Calculated properties

IrMoZrHf in F-43m
functional: r2SCAN
lattice constant a: 6.563 Å
density: 13.11 g/cc
mean nearest-neighbour (NN) spacing: 2.842 Å
minimum distance between any two atoms: 2.842 Å

cubic lutetium dihydride
functional: r2SCAN+D4
lattice constant a: 4.967 Å
lab value: a = 5.032 Å (cubic fluorite, powder XRD)

Sn$_2$Pt$_2$NbSc in Pmn2$_1$
functional: PBEsol
lattice constant a: 4.423 Å
b-axis lattice constant: 8.861 Å
c: 6.260 Å
density: 10.36 g/cc
mean nearest-neighbour (NN) spacing: 2.661 Å
minimum distance between any two atoms: 2.590 Å

CaPdSn4 in Cmcm
functional: r2SCAN
lattice constant a: 4.476 Å
b-axis lattice constant: 17.77 Å
c: 7.557 Å
density: 6.866 g/cc
mean nearest-neighbour (NN) spacing: 2.891 Å

HfZr3CN3 in Pm-3m
functional: PBEsol
lattice constant a: 4.569 Å
density: 8.814 g/cc
mean nearest-neighbour (NN) spacing: 2.284 Å

Ag$_7$Au$_3$ in P-1, substitutional indium impurity at the gold site (next to 10 Ag and 2 Au), 1 out of 9
functional: r2SCAN
lattice constant a: 4.130 Å
b-axis lattice constant: 5.827 Å
c: 7.663 Å
⟨d⟩ from the doped site to its 12 NNs: 2.933 Å
change in cell volume per atom: 0.742 %

AlIn$_4$As$_3$Sb$_2$ in R3m, substitutional tellurium impurity at the antimony site (next to 4 In), 1 out of 8
functional: r2SCAN
lattice constant a: 4.397 Å
c: 54.11 Å
⟨d⟩ from the doped site to its 4 NNs: 2.903 Å
change in cell volume per atom: 0.873 %

chalcopyrite cadmium germanium diphosphide in I-42d
functional: r2SCAN
lattice constant a: 5.761 Å
c: 10.83 Å
density: 4.564 g/cc
mean nearest-neighbour (NN) spacing: 2.393 Å
lab value: a = 5.741, c = 10.775 Å (chalcopyrite, 298 K), density 4.66 g/cm³ (298 K, X-ray)